Calculated properties

Crystal  Symmetry  Functional  Result  experiment
scheelite-type BaMoO4  I41/a  PET-OMAD-S (machine-learned potential)  α<sub>V</sub>/3 (300 K) 14.08 ppm/°C; average Grüneisen parameter at 300 K 1.271; heat capacity at constant pressure (300 K) 119.16 J/(mol K); S(298.15 K) 153.54 J/(mol K)  linear thermal expansion coefficient = 8.53 10⁻⁶/K (powder, 298 to 1273 K, high-temperature X-ray diffraction), heat capacity = 118.4 J/(mol K) (298.15 K, low-temperature calorimetry), standard entropy = 152.7 J/(mol K) (298.15 K, low-temperature calorimetry)
LaZn<sub>5</sub>  P6/mmm  GGA-PBEsol  lowest Γ-point phonon frequency excluding acoustic modes (imaginary reported as negative) 83.16 cm^-1; α<sub>V</sub>/3 (300 K) 17.85 ppm/°C; average Grüneisen parameter at 300 K 1.928; heat capacity at constant pressure (300 K) 150.66 J/(mol K); S(298.15 K) 235.62 J/(mol K)  -